Simulation summary

crystal & space group & functional & result & experiment \\
\hline
Cs4Au3PH2 & Amm2 & hybrid DFT (HSE06) & calculated E$_{g}$^dir 1.95 eV & - \\
LuSBr & Pmmn & hybrid DFT (HSE06) & calculated E$_{g}$^dir 3.84 eV & - \\
CuHgAlCl6 & C2 & hybrid DFT (HSE06) & calculated E$_{g}$^dir 3.87 eV & - \\
CaY$_{2}$Se$_{4}$ & P2/m & HSEsol & calculated E$_{g}$^dir 1.85 eV; mass density 4.59 g/cm3 & CaY2Se4 (Yb3Se4 type): density = 4.47 g/cm³ (X-ray) \\
MgMn$_{2}$P$_{2}$ & P$\bar{3}$m1 & HSE06+D3 & calculated E$_{g}$^dir 1.92 eV & - \\
Ac$_{2}$CoMnO$_{6}$ & C2/m & r2SCAN+U & calculated E$_{g}$^dir 2.09 eV & - \\
AuGaCl4 & C2/m & hybrid DFT (HSE06) & calculated E$_{g}$^dir 4.11 eV & - \\
BaZnF$_{4}$ & I$\bar{4}$2m & hybrid DFT (HSE06) & calculated E$_{g}$^dir 7.48 eV; mass density 4.30 g/cm3; decomposition energy ΔE$_{d}$ (compound minus competing phases) 73 meV per atom & - \\
Fe2GaVO6 & R3 & r2SCAN+U & calculated E$_{g}$^dir 1.05 eV & - \\
Si$_{2}$B$_{2}$O$_{7}$ & C2 & DFT (r2SCAN) & calculated E$_{g}$^dir 7.25 eV & - \\
K3AlH6 & P21/c & hybrid DFT (HSE06) & calculated E$_{g}$^dir 4.09 eV & - \\
Ag3PO4 & P-43n & hybrid DFT (HSE06) & calculated E$_{g}$^dir 1.92 eV & - \\
KNaCu$_{2}$O$_{4}$ & P2/m & hybrid DFT (HSE06) & calculated E$_{g}$^dir 2.75 eV & - \\
Ta$_{2}$O$_{5}$ & Cmmm & hybrid DFT (HSE06) & calculated E$_{g}$^dir 4.27 eV & Ta2O5 (Amm2): band gap = 4.0 eV (powder, diffuse reflectance) \\
Sn$_{2}$Nb$_{2}$O$_{7}$ & I4$_{1}$ & hybrid DFT (HSE06) & calculated E$_{g}$^dir 1.90 eV & - \\
TlInThF$_{6}$ & Pm & hybrid DFT (HSE06) & calculated E$_{g}$^dir 3.44 eV; mass density 6.59 g/cm3; decomposition energy ΔE$_{d}$ (compound minus competing phases) 56 meV per atom & - \\
Hf(CN$_{2}$)$_{2}$ & C2/c & hybrid DFT (HSE06) & calculated E$_{g}$^dir 3.84 eV & - \\
RbGaBr$_{4}$ & Pnma & hybrid DFT (HSE06) & calculated E$_{g}$^dir 4.68 eV & - \\
YCuTe$_{2}$ & P3m1 & hybrid DFT (HSE06) & calculated E$_{g}$^dir 2.13 eV & - \\
Ca$_{3}$PbO$_{4}$ & Pm$\bar{3}$m & hybrid DFT (HSE06) & calculated E$_{g}$^dir 1.59 eV; mass density 5.42 g/cm3 & - \\
sulvanite-type Cu$_{3}$VSe$_{4}$ & - & hybrid DFT (HSE06) & calculated E$_{g}$^dir 2.01 eV & - \\
Ra$_{3}$TeF$_{4}$ & P4/mmm & r2SCANh & calculated E$_{g}$^dir 3.22 eV; mass density 6.95 g/cm3; decomposition energy ΔE$_{d}$ (compound minus competing phases) 2 meV per atom & - \\
PbSb$_{2}$Te$_{4}$ & R$\bar{3}$m & hybrid DFT (HSE06) & calculated E$_{g}$^dir 0.61 eV & - \\
Cs$_{3}$Na$_{2}$TaO$_{5}$ & P$\bar{1}$ & hybrid DFT (HSE06) & calculated E$_{g}$^dir 4.20 eV; calculated band gap with SOC 4.16 eV & - \\